Calculated properties

1. NaZnP (#129): HSE06 calculated minimum direct energy gap 1.73 eV, ρ 3.50 g/cm^3, energy relative to competing phases -83 meV atom⁻¹
2. La3Ag2Au2Sn4 (#44): PBEsol heat of formation -0.71 eV atom⁻¹
3. B1 lanthanum phosphide, at 8 GPa: PBEsol lattice parameter along the a axis 5.806 angstrom, ρ 5.764 g/cm^3, average nearest-neighbor distance ⟨dNN⟩ 2.903 angstrom, minimum first-shell coordination distance d_min of P 2.903 angstrom, distance from phosphorus to the furthest atom in its first coordination sphere 2.903 angstrom, volumetric change -8.312 %; vs measured: LaP (Fm-3m) at ambient pressure: a = 6.025 Å (X-ray diffraction), density 5.157 g/cm³ (X-ray)
4. WS2 (P63/mmc), sheet, 1 layer: optB88-vdW CBM effective mass 0.32 m_0
5. lutetium niobate (#141): r2SCAN magnetic moment per atom 0.00 μ_B/atom
6. Rb2SF6 (#160): r2SCAN ρ 3.38 g/cm^3, energy relative to competing phases 68 meV atom⁻¹, cohesion energy 3.31 eV atom⁻¹
7. gallium(III) nitride, -2.25% biaxial strain in the (0001) plane: GFN1-xTB (tight binding) E_strain 9.209 meV atom⁻¹, ⟨σ∥⟩ (tension positive) -5.228 GPa
8. Nb3Te2 (I4/mmm): vdW-DF-cx average volume per atom 22.0 Å³/atom
9. NaBH4 (R-3m): PBE rigidity modulus 10 GPa, E-modulus 24 GPa
10. cubic cerium dioxide, -1% biaxial strain in the (001) plane: PBEsol (remark: without LO-TO splitting) highest optical phonon frequency at Γ 452 1/cm; vs measured: unstrained CeO2 (fluorite, Fm-3m): highest zone-centre phonon 465 cm⁻¹
11. Na2NiCoO4 (P2/m): r²SCAN+U ρ 4.93 g/cm^3, energy relative to competing phases 11 meV atom⁻¹, D(EF) 0.04 per eV per atom
12. Cs2BiReO6 (#146): r2SCAN heat of formation -1.72 eV atom⁻¹
13. BaBeSi2O6 (#4): r2SCAN ρ 4.08 g/cm^3, energy relative to competing phases 24 meV atom⁻¹
14. Cd(SCN)2 (C2/m): HSE06, on the structure from r²SCAN, of the electrons alone, at long wavelengths optical birefringence from the HSE06 hybrid functional 0.418, n_HSE06 1.798
15. elemental silver, +1.5% biaxial strain in the (001) plane, other dimensions held: r2SCAN 300 K lattice-scattering resistivity in the basal plane 2.049 micro-ohm cm, e-ph resistivity at room temperature (I ∥ c) 2.039 micro-ohm cm, electron-phonon coupling constant λ 0.159, electronic mean free path ℓ at room temperature 43.53 nm; vs measured: unstrained Ag (Fm-3m): resistivity 1.6 μΩ cm (300 K), electron–phonon coupling constant 0.11 (tunnelling); unstrained Ag (fcc, Fm-3m): resistivity 1.63 μΩ cm
16. YRu2Si2 (#139): PBEsol (remark: without LO-TO splitting) highest optical phonon frequency at Γ 403 1/cm
17. delafossite silver indium oxide (#166): GLLB-SC calculated direct gap Eg,dir 2.062 eV; vs measured: smallest direct gap 3.0 eV (3-layer polytype, powder, diffuse reflectance)
18. monoclinic Sr2ScSbO6: G0W0 with spin-orbit coupling calculated VBM–CBM gap 6.57 eV
19. zincblende boron phosphide, neutral missing B atom (VB), 54-atom cell: PW91 (remark: doubtful) total spin moment ms of the cell 0.141 μ_B, maximum atom-resolved spin moment 0.023 μ_B
20. Ge7Si3 (#160), at 0.5 GPa: LDA CBM effective mass 0.26 m_0
21. NaFeIO6 (#5): r²SCAN+U heat of formation -1.00 eV atom⁻¹
22. Ti2Rh (#139): r²SCAN+rVV10 ρ 7.30 g/cm^3, cohesion energy 5.88 eV atom⁻¹, D(EF) 0.39 per eV per atom; vs measured: Ti2Rh (phase not stated): density 6.76 g/cm³
23. BiCdSe2Cl (#12): r²SCAN+rVV10 minimum optical phonon frequency at q = 0 33 1/cm, highest zone-centre phonon wavenumber with the longitudinal-optical (LO) correction 220 1/cm, average polar-mode frequency ⟨ω⟩ 63 1/cm
24. CsGdO2 (#160): r2SCAN average volume per atom 19.2 Å³/atom
25. Ru2VGa (#123): r2SCAN Fermi velocity (RMS average) 2.69 10⁵ m/s
26. ReMn2CuH6 (#225): r²SCAN+rVV10 ρ 7.57 g/cm^3, energy relative to competing phases 137 meV atom⁻¹, cohesion energy 3.21 eV atom⁻¹
27. TiTaMo2 (#99): LDA (VWN) DOS near EF (about ±0.2 eV) 1.001 states/eV per atom, average Fermi velocity 4.578 10⁵ m/s
28. Mo2AsSb (#187): PBEsol lowest Γ-point phonon frequency excluding acoustic modes (imaginary reported as negative) 156.1 1/cm, 300 K lattice-scattering resistivity in the basal plane 23.80 micro-ohm cm, e-ph resistivity at room temperature (I ∥ c) 17.62 micro-ohm cm, electron-phonon coupling constant λ 0.334, electronic mean free path ℓ at room temperature 5.895 nm
29. RbBiF4 (#11): rev-vdW-DF2 ρ 5.20 g/cm^3, energy relative to competing phases 27 meV atom⁻¹; vs measured: RbBiF4 (Fm-3m): density 6.3 g/cm³
30. orthorhombic ruthenium ditelluride: r²SCAN+rVV10 rigidity modulus 77 GPa, E-modulus 191 GPa
31. LaO(IO3) (Pca21): r²SCAN+D4 average volume per atom 15.5 Å³/atom
32. PbMgOCl2 (C2/m): HSE06 calculated minimum direct energy gap 3.82 eV